Simulation summary

a Pourbaix diagram (r2SCAN, with tabulated energies of ions and oxides) predicts that Al₂AsP [P4̄m2, #115] (pH: 7) has a Gibbs free energy relative to the stable Pourbaix phases at 1.23 V and pH 7 of 6.96 eV per atom, an atomic fraction lost to dissolution or gas evolution at pH 7 and 1.23 V (excluding O and H) of 25 % and a volume ratio of oxygen-containing solid products to the parent phase at pH 7 and 1.23 V of 1.4.

a Pourbaix diagram (r2SCAN, with tabulated energies of ions and oxides) predicts that orthorhombic LaScO3 [Pnma] (pH: 7) has a Gibbs free energy relative to the stable Pourbaix phases at 1.23 V and pH 7 of 0.15 eV per atom, an atomic fraction lost to dissolution or gas evolution at pH 7 and 1.23 V (excluding O and H) of 50 % and a volume ratio of oxygen-containing solid products to the parent phase at pH 7 and 1.23 V of 0.4.